Task: estimate the PET-OMat-S (machine-learned potential) result for CaSeO4 (Pmn21).
Answer: lowest optical phonon at the zone centre (negative if imaginary) 82.11 cm⁻¹, mean lattice thermal conductivity at 300 K 1.787 W/(m K) and mean lattice thermal conductivity at 300 K with a single isotope of each element 1.792 W/(m K)

Task: estimate the r²SCAN result for LaAgIn2 (Cmcm).
Answer: bulk modulus 64 GPa

Task: estimate the GGA-PBEsol result for the (11-20) facet of PtAu<sub>3</sub> (P-6m2, hexagonal) (7.0 Å thick layer).
Answer: surface energy 1.4 J/m²

Task: estimate the PET-OMAD-S (machine-learned potential) result for CsRbSn2O3 (R-3m) (-2.4% biaxial strain in the (10-10) plane).
Answer: volume 23 Å³ per atom

Q: What does r²SCAN give for K2F3 (Imma)?
A: The computed least direct gap is 1.13 eV.

Q: What does GGA-PBEsol give for K<sub>4</sub>Na<sub>2</sub>AsP (P-6m2, hexagonal)?
A: The elastic Debye temperature is 245.1 K.

Q: What does r²SCAN give for NaBa<sub>2</sub>Ag<sub>2</sub> (P4/mbm, tetragonal)?
A: The quadrupole coupling size (Ba) is 24.3 MHz, the highest NQR line (Ba) is 12.1 MHz, the field gradient Vzz (Ag) is 4.24 ×10²¹ V/m² and the field gradient's asymmetry (Ag) is 0.81.

Task: estimate the HSE result for interstitial Cu (Cu<sub>i</sub>) in amorphous Al<sub>2</sub>MgO<sub>4</sub> (remark: this method failed its lab check; a learned potential made the glass; often metastable).
Answer: standard deviation over sites of the transition level above valence band (+3/+2) 0.14 eV

Task: estimate the r2SCAN+U result for the (10-14) surface of La2MgMnO6 (R-3).
Answer: surface energy 1.3 J/m²

Task: estimate the r2SCAN+rVV10 shifted to the HSE06 gap result for Ag<sub>2</sub>CuCl<sub>2</sub>F (Cmc2<sub>1</sub>, orthorhombic).
Answer: refractive index at long wavelengths 2.20, electronic permittivity 4.84, refractive index at 589 nm 2.41, birefringence at long wavelengths 0.103, birefringence at 589 nm 0.245 and onset of direct absorption at 1 per μm 2.44 eV

Task: estimate the r²SCAN result for Ca<sub>3</sub>Th<sub>2</sub>UN<sub>6</sub> (C2/m, monoclinic).
Answer: electrons per atom (filled shells, Th 6d) 1.9, band centre from the Fermi level (filled shells, Th 6d) -3.82 eV, electrons per atom (filled shells, Th 5f) 0.6, band centre from the Fermi level (filled shells, Th 5f) -3.21 eV, electrons per atom (filled shells, U 6d) 1.9 and band centre from the Fermi level (filled shells, U 6d) -4.15 eV

Task: estimate the SCAN+rVV10 result for a neutral Mo-on-Ta antisite in TaMo2Se2Te4 (P3m1) (36-atom cell).
Answer: density of states within about 0.4 eV of the Fermi level 0.492 states/eV per atom

Task: estimate the r2SCAN+rVV10 result for Pnma SnS(100) on F-43m BeTe(110).
Answer: work of separation 0.25 J/m², shortest distance across 3.68 Å and interface dipole -0.02 eV

Q: What does r²SCAN give for Mg<sub>2</sub>Au<sub>3</sub> (Fdd2, orthorhombic)?
A: The states at the Fermi level is 0.27 per eV per atom.

Q: What does r²SCAN give for AgAlSnTe<sub>4</sub> (I-4, tetragonal)?
A: The powder d is 131 pm/V, the largest d with pump and harmonic polarised alike is 179 pm/V and the Miller ratio is 0.204 pm/V.

Q: What does r²SCAN give for PdSnF<sub>6</sub> (P-31c, trigonal)?
A: The shear modulus is 23.3 GPa, the Young's modulus is 58.8 GPa, the Poisson ratio is 0.26, the density is 5.12 g/cm³, the hydrostatic bulk modulus is 40.3 GPa and the universal anisotropy index is 1.6.

Task: estimate the GGA-PBEsol result for AgTlTe (Pnma).
Answer: volume 27 Å³ per atom
When it is measured, the volume is 27.63 Å³/atom (diffraction).

Task: estimate the r²SCAN result for TiPtZn<sub>2</sub> (P2<sub>1</sub>/m, monoclinic).
Answer: unscreened plasma energy of free electrons 3.63 eV, least unscreened plasma energy over polarisations 3.04 eV, lowest plasmon 13.67 eV, plasmonic quality −ε1/ε2 at 633 nm 0.12, sunlight absorbed by an opaque piece 42 % and daylight through a 10 nm film 26 %

Q: What does HSE give for a B vacancy defect (Vac<sub>B</sub>) in beta-boric oxide?
A: The transition level above valence band (-2/-3) is 4.95 eV and the transition level below conduction band (-2/-3) is 5.69 eV.

Task: estimate the r²SCAN result for YSc<sub>3</sub>S<sub>4</sub> (Cmmm, orthorhombic).
Answer: shear modulus 56.3 GPa, Young's modulus 143 GPa, Poisson ratio 0.27, density 3.94 g/cm³, hydrostatic bulk modulus 104 GPa and universal anisotropy index 1.7

Q: What does r²SCAN give for La2Ir4Ga3Sb (P-4m2)?
A: The width of hyperbolic range is 0.08 eV and the mean interband ε2 from 800 to 2500 nm is 35.

Task: estimate the r²SCAN result for Ca3Pd4 (R-3) (remark: metallic, and in good metals electrons carry most of the heat).
Answer: bulk over shear modulus 5.64, longitudinal sound speed 3.39 km/s, transverse sound speed 1.28 km/s, mean sound speed 1.46 km/s, Debye temperature 158 K and minimum lattice thermal conductivity 0.44 W/(m K)

Q: What does r²SCAN give for Na<sub>4</sub>HfO<sub>4</sub> (P-1, triclinic)?
A: The energy above hull is 45 meV/atom, the cohesive energy is 4.75 eV/atom, the density is 4.12 g/cm³ and the formation energy with spin-orbit coupling is -2.306 eV/atom.

Q: What does r2SCAN+U give for Y2Mo2O7 (I41/a)?
A: The specific heat at 300 K is 0.455 J/(g K).